Computed values

- Ba2MgAl2O6 [R-3m]: r2SCAN mean electronic dielectric constant ε∞ 3.494, direction-averaged n(0) 1.869, birefringence n∥ − n⊥ relative to the optic axis 0.018
- Cs2MnTe2 [Ibam]: Boltzmann equation in r2SCAN+rVV10 proportion of κL due to wave-like phonon tunnelling at 300 K (Boltzmann equation, r2SCAN) 11.30 %, mean relative spectral width of the phonon modes at 300 K from Boltzmann transport theory at the r²SCAN level 3.04 %
- BaAl(BO3)F2 [P63/m]: r2SCAN+rVV10 volume per atom 11.9 Å^3/atom; vs experiment: volume = 12.12 Å³/atom (diffraction)
- magnesium cadmium palladium fluoride (MgCdPdF6) [P-31c]: r2SCAN distance to the convex hull 42 meV atom⁻¹, cohesive energy 3.89 eV per atom, D_calc 5.00 g cm⁻³
- AsS5ScY5 [P1]: HSE06 volume per atom 20.9 Å^3/atom
- AgC4N3 [Ima2]: r2SCAN+rVV10 principal component of the electric field gradient at the silver site 17.3 ×10²¹ V/m², quadrupole asymmetry parameter for silver 0.62
- C12H14AgF6N6P [C2/c]: r2SCAN+rVV10 me* 5.10 m_0
- Cd2P3SbSn2 [C2], Sn-site Nb: r2SCAN+rVV10 with HSE06 band edges no. of unpaired e⁻ (charge +1) 0.00, no. of unpaired e⁻ (charge 0) 1
- Fe-Ni-Ga-Al compound FeNiGaAl [Pmmm]: r2SCAN Fe–Ga nearest-neighbor distance 2.50 Å, Ni–Al nearest-neighbor distance 2.50 Å
- As2BaO8Zr [P-3], As-site Ge, substitution level 1/6: optB86b-vdW total spin moment per cell 1 μ_B, highest spin moment of any atom 0.438 μ_B
- Pa-3 MgSe2(110) with a F-43m ZnS(110) overlayer: r2SCAN+rVV10 with HSE06 band edges valence band discontinuity ΔEv (positive if higher in ZnS) -0.51 eV, conduction band discontinuity ΔEc (positive if higher in ZnS) 0.23 eV
- F4La2Se [R-3m]: DD-RSH-CAM with spin-orbit coupling computed band gap 5.11 eV
- sodium cobalt chloride (Na2CoCl4) [Pnma]: r2SCAN+U root-mean-square displacement of sodium atoms along a at 298 K 0.182 Å, root mean square displacement (RMSD) of Na along the crystallographic b axis at 298 K 0.175 Å, rms displacement of Na along c at 298 K 0.169 Å, root-mean-square displacement of cobalt atoms along a at 298 K 0.158 Å, root mean square displacement (RMSD) of Co along the crystallographic b axis at 298 K 0.158 Å, rms displacement of Co along c at 298 K 0.129 Å
- BaAuBi3 [Pmn21]: r2SCAN+rVV10 partial DOS of Ba 5d states at EF per eV and Ba atom 0.30, partial DOS of Au 5d states at EF per eV and Au atom 0.11, partial DOS of Bi 6s states at EF per eV and Bi atom 0.027, partial DOS of Bi 6p states at EF per eV and Bi atom 0.48
- Pt-Au compound Pt3Au [Pmmm], (110) face, 11.4 Å thick: HSE06 density of states N(E) averaged over approximately EF ± 0.2 eV 0.981 states/eV per atom
- cadmium mercury zinc telluride (CdHg2ZnTe4) [P3m1]: v2-sregTM (remark: doubtful: the gap is so narrow that the bands may be inverted) harmonic mean of the directional hole effective masses 0.066 m_0
- C16H14 [C2/c]: r2SCAN+rVV10 splitting of the top two valence bands 0.00 eV
- LiZn2AlSe4 [I-42m]: MACE-MPA-0 (machine-learned potential) E_form -0.91 eV per atom
- Br2ClSc [C2/m]: LDA harmonic mean of the directional hole effective masses 0.997 m_0, highest Gamma-point phonon wavenumber of the calculated cell 337.3 cm-1
- barium yttrium silver sulfide (BaYAgS3) [C2/m]: r2SCAN+rVV10 E_form -1.91 eV per atom
- Sr-Cu-Sn compound SrCu4Sn [F-43m]: HSE06 computed band gap 0.38 eV
- cesium cobalt fluoride (Cs2Co3F8) [C2/m]: HSE06 computed band gap 4.70 eV
- SrMgSi3 [I-4m2]: r2SCAN D_calc 3.090 g cm⁻³, average nearest-neighbor distance 2.736 Å, unit cell dimension a 4.515 Å, lattice constant c 10.34 Å, average distance from the Si site to its first coordination shell 2.605 Å
- Ge7O16Ti [Cmmm]: PBEsol with ACBN0's U's DFT+U band gap with Hubbard U values from ACBN0 3.40 eV